Simulation summary

Formula, Symmetry, System, Method, Remark, Result, measured
rhombohedral HLiSeZn, R-3m, -, PET-OMAD-S (machine-learned potential), -, elastic constant C44 18.71 GPa; polycrystalline Poisson's ratio ν (Hill average) 0.273; longitudinal sound velocity v_l (polycrystalline) 3.871 km s⁻¹; S-wave velocity of the polycrystalline material 2.164 km s⁻¹; Debye temperature from elastic wave velocities 286.7 K, -
tetragonal O24SiV5Y6, I-4m2, -, r2SCAN+U, the magnetic order is undecided, largest local moment 0.18 Bohr magnetons; magnetization 0.02 T; energy by which FM order is favored over the best competing order 0.0 meV per magnetic atom, -
monoclinic Cu2PdY8, C2/m, -, r²SCAN, -, log-log slope of magnetic moment versus volume 3.88; bulk modulus B 52.7 GPa, -
bromargyrite (silver(I) bromide), -, -, r²SCAN, -, ω_max(Γ) with LO-TO splitting 127 cm⁻¹; LO(Γ) frequency 127 cm⁻¹, zone-centre LO phonon 139 cm⁻¹
orthorhombic Ga12N14O2Zn5, Imm2, -, r²SCAN, -, E_f -0.59 eV atom⁻¹, -
tetragonal Ag4Ti, I4/m, -, r²SCAN, "metallic, and in good metals electrons carry most of the heat", B/G 2.58; longitudinal wave velocity 4.23 km s⁻¹; transverse elastic wave velocity v_t 2.14 km s⁻¹; Debye velocity 2.40 km s⁻¹; Debye temperature T_D 278 K; minimum lattice thermal conductivity 0.72 W/m·K, -
orthorhombic BIrPd, Fdd2, -, r²SCAN, -, cell volume per atom 12.4 Å³/atom, volume 12.26 Å³/atom (diffraction)
NaCm(SeO4)2, P-1, -, r²SCAN, -, conduction-band density-of-states effective mass 0.54 m_e; electron effective density of states (Nc) at 300 K 9.9e+18 cm^-3; gap to the next-higher conduction band in the same spin channel 0.51 eV; effective mass (holes) 14 m_e; effective hole mass for density of states calculations 15 m_e; effective DOS N_v (T = 300 K) 1.5e+21 cm^-3, -
tetragonal BiO2Y2, I4/mmm, under biaxial strain of +1.2% in the (100) plane, HSE, -, lowest zone-center optical phonon frequency (negative if imaginary) 54.39 cm⁻¹, -
double perovskite Ca2GaNbO6, -, -, r2SCAN shifted to the HSE06 gap, -, n(0) 2.05; optical permittivity ε_opt 4.22; 589 nm refractive index 2.10; zero-frequency electronic birefringence Δn(0) 0.013; birefringence at a wavelength of 589 nm 0.015; V_d 32, -
orthorhombic boric oxide, Imm2, -, HSE, -, calculated electronic band gap 8.63 eV, B2O3 (phase not stated): band gap 9.0 eV
orthorhombic INbO2, Pnma, n-type carriers, HSE06 + spin-orbit coupling, -, S at carrier concentration 1e+18 cm⁻³ and T = 600 K -614 μV K⁻¹; S at carrier concentration 1e+19 cm⁻³ and T = 600 K -418 μV K⁻¹; S at carrier concentration 1e+20 cm⁻³ and T = 600 K -234 μV K⁻¹; S at carrier concentration 1e+21 cm⁻³ and T = 600 K -126 μV K⁻¹, -
zircon-type ZrSiO4, -, oxygen monovacancy paired with an oxygen monovacancy, HSE, -, metastable ε(4+/3+) − E_v 4.15 eV; metastable E_c − ε(4+/3+) 2.30 eV; metastable ε(3+/2+) − E_v 2.69 eV; metastable E_c − ε(3+/2+) 3.76 eV; metastable ε(2+/+) − E_v 3.33 eV; metastable E_c − ε(2+/+) 3.12 eV, -
Na2CdSiSeS3, Cmc21, -, HSE, -, calculated electronic band gap 3.27 eV, -
tetragonal AgIn3P2Te2, P-4m2, -, r²SCAN, -, lowest zone-center optical phonon frequency (negative if imaginary) 25.90 cm⁻¹, -
tetragonal Au4Cu5Pt, P4/mmm, -, r²SCAN, -, Im ε_inter at ħω = 3 eV 8.0; Im ε_inter at ħω = 5 eV 4.9, -
perovskite potassium cobalt trifluoride, Pm-3m, -, PBE+D3, in its own antiferromagnetic order, magnetic moment per atom 0.00 Bohr magnetons per atom, -
V5WMo2, Pbam, -, r²SCAN, -, average Bader volume per V atom 11.4 Å3; average Bader volume per W atom 19.9 Å3; average Bader volume per Mo atom 18.4 Å3, -
Sc3MgN, Cm, -, r²SCAN, "metallic, and in good metals electrons carry most of the heat", B/G 1.91; longitudinal wave velocity 6.45 km s⁻¹; transverse elastic wave velocity v_t 3.58 km s⁻¹; Debye velocity 3.98 km s⁻¹; Debye temperature T_D 444 K; minimum lattice thermal conductivity 1.1 W/m·K, -
tetragonal Ag5AuF8, I-4, -, r²SCAN, -, B/G 5.00; longitudinal wave velocity 2.86 km s⁻¹; transverse elastic wave velocity v_t 1.14 km s⁻¹; Debye velocity 1.29 km s⁻¹; Debye temperature T_D 159 K; minimum lattice thermal conductivity 0.49 W/m·K, -
orthorhombic IrNi2Se4, Imma, -, r²SCAN, -, D(E_F) with spin-orbit interaction 0.55 per eV per atom, -
orthorhombic scandium orthotantalate, Cmmm, uniaxially strained by -2% along [010], GGA-PBEsol, -, E_strained − E_unstrained 4.789 meV per atom; uniaxial stress (tension positive) -6.282 GPa, -
C10H10Br2Cl4CuN2, C2/c, -, r2SCAN+rVV10, -, convex hull distance ΔE_hull 221 meV per atom; E_coh 4.42 eV atom⁻¹; crystal density 2.13 g/cc, -
rhombohedral Au2BiSb3, R-3, -, r2SCAN+rVV10, -, average Bader volume per Au atom 24.1 Å3; average Bader volume per Bi atom 27.1 Å3; average Bader volume per Sb atom 26.3 Å3, -